Computed values

formula & symmetry & theory & remark & result & experiment \\
\hline
6R-TaS2 & R3m & r²SCAN+rVV10 & the magnetic order is undecided & largest atomic magnetic moment 0.06 Bohr magnetons; spin polarization ratio at the Fermi energy (absolute value) 0.0 % & - \\
monoclinic RbGdPdO3 & C2/m & DFT (r2SCAN) & - & largest atomic magnetic moment 6.85 Bohr magnetons; saturation magnetic polarisation Js 0.00 T; ferromagnetic stabilization energy relative to the lowest competing magnetic order -2 meV per magnetic atom & - \\
tetragonal NpNSe & P4/nmm & DFT (r2SCAN) & - & largest atomic magnetic moment 2.13 Bohr magnetons; saturation magnetic polarisation Js 0.00 T; spin polarization ratio at the Fermi energy (absolute value) 0.0 %; ferromagnetic stabilization energy relative to the lowest competing magnetic order -133 meV per magnetic atom & - \\
C36 MgNi2 & P63/mmc & DFT (r2SCAN) & the magnetic order is undecided & largest atomic magnetic moment 0.37 Bohr magnetons; saturation magnetic polarisation Js 0.17 T; spin polarization ratio at the Fermi energy (absolute value) 42 %; ferromagnetic stabilization energy relative to the lowest competing magnetic order 0.0 meV per magnetic atom & - \\
CoPd & Pm-3m & DFT (r2SCAN) & - & largest atomic magnetic moment 2.17 Bohr magnetons; saturation magnetic polarisation Js 0.00 T; spin polarization ratio at the Fermi energy (absolute value) 0.0 %; ferromagnetic stabilization energy relative to the lowest competing magnetic order -16 meV per magnetic atom & CoPd (alloy, Fm-3m): saturation moment per atom 1.165 μB (magnetic induction); CoPd (phase not stated): ordered moment 1.97 μB (for Co, neutron diffraction) \\
Mg2MnRh5B2 & P4/mbm & DFT (r2SCAN) & - & largest atomic magnetic moment 3.84 Bohr magnetons; saturation magnetic polarisation Js 0.00 T; spin polarization ratio at the Fermi energy (absolute value) 0.0 %; ferromagnetic stabilization energy relative to the lowest competing magnetic order -80 meV per magnetic atom & - \\
orthorhombic BaMnCrF7 & Imma & DFT-PBE & - & largest atomic magnetic moment 4.15 Bohr magnetons; saturation magnetic polarisation Js 0.00 T; ferromagnetic stabilization energy relative to the lowest competing magnetic order -4 meV per magnetic atom & - \\
monoclinic Rb2CrP2 & C2/m & r²SCAN+rVV10 & - & largest atomic magnetic moment 1.86 Bohr magnetons; saturation magnetic polarisation Js 0.00 T; ferromagnetic stabilization energy relative to the lowest competing magnetic order -31 meV per magnetic atom & - \\
Ni(NH3)2Br2 & C2/m & r²SCAN+rVV10 & - & largest atomic magnetic moment 1.54 Bohr magnetons; saturation magnetic polarisation Js 0.00 T; ferromagnetic stabilization energy relative to the lowest competing magnetic order -7 meV per magnetic atom & - \\
orthorhombic BaFe2O4 (barium monoferrite) & Ama2 & DFT-PBE & - & largest atomic magnetic moment 3.18 Bohr magnetons; saturation magnetic polarisation Js 0.00 T; ferromagnetic stabilization energy relative to the lowest competing magnetic order -659 meV per magnetic atom & BaFe2O4 (Cmc21): ordered moment 4.58 μB (for Fe) \\
trigonal Cs2LiCrI6 & P-3m1 & r²SCAN+rVV10 & - & largest atomic magnetic moment 3.08 Bohr magnetons; saturation magnetic polarisation Js 0.00 T; ferromagnetic stabilization energy relative to the lowest competing magnetic order -4 meV per magnetic atom & - \\
PaPtZn2 & Fm-3m & DFT (r2SCAN) & - & largest atomic magnetic moment 0.81 Bohr magnetons; saturation magnetic polarisation Js 0.00 T; spin polarization ratio at the Fermi energy (absolute value) 0.0 %; ferromagnetic stabilization energy relative to the lowest competing magnetic order -35 meV per magnetic atom & - \\